Calculated properties

Zr2Cd3Ga (Fmmm) by MACE-MPA-0 (machine-learned potential) => volume 20 Å³ per atom
Br (C2/m), at 4 GPa by LDA => volume 25 Å³ per atom; vs lab value: Br (Cmce) at ambient pressure: volume 32.57 Å³/atom (123 K, diffraction)
intermetallic Zr6MoIn (R-3) by r²SCAN => volume 22 Å³ per atom
Tl2Y2UTe6 (thallium yttrium uranium telluride) (C2/m) by r2SCAN+rVV10 => volume 37 Å³ per atom
ZrCuZn2 (F-43m) by r²SCAN => volume 15 Å³ per atom
O3-NaRhO2 by CHGNet 0.3.0 (machine-learned potential) => volume 11 Å³ per atom; vs lab value: volume 10.75 Å³/atom (diffraction)
MgZrAuAg (F-43m) by mBEEF => volume 18 Å³ per atom
Ac3O4At (P4/mmm) by r²SCAN => volume 24 Å³ per atom
BiCo2GaO5 (P21/c) by HSE06+D3 => volume 13 Å³ per atom
YZrB4 (yttrium zirconium boride) (Immm) by r²SCAN => volume 11 Å³ per atom
Ga8SbAs7 (F-43m) by r²SCAN => volume 23 Å³ per atom
NiSbO2Cl (P21/m) by r2SCAN+U+rVV10 => volume 16 Å³ per atom
Sr3Er2Ru12O36 (Pm) by r²SCAN => volume 12 Å³ per atom
intermetallic Ta2CrFeRu2 (C2/m), +4.5% [100] uniaxial strain by r²SCAN (remark: doubtful) => volume 15 Å³ per atom
intermetallic Sc2Ni3Al5 (Cmc21) by r²SCAN => volume 15 Å³ per atom
Gd2MgO4 (gadolinium magnesium oxide) (P-3m1) by r²SCAN => volume 13 Å³ per atom
Si5Ge4Sn (Imm2), at 2 GPa by GAM => volume 23 Å³ per atom
Mg3PtBi (P21/m) by r²SCAN => volume 23 Å³ per atom
Ti4Mn2Rh4Au2Al3Ga (Fmm2) by r²SCAN => volume 14 Å³ per atom
CoGaB (Cmmm) by r²SCAN => volume 11 Å³ per atom
Sr4Ni3PdIn4 (Pm) by PBEsol => volume 23 Å³ per atom
Fe2C (iron carbide) (Pbcm) by r²SCAN => volume 9 Å³ per atom
intermetallic TaW6Ti (P4/mmm) by vdW-DF3-opt1 => volume 16 Å³ per atom
U2PdC2 (uranium palladium carbide) (I4/mmm) by r²SCAN (remark: doubtful) => volume 16 Å³ per atom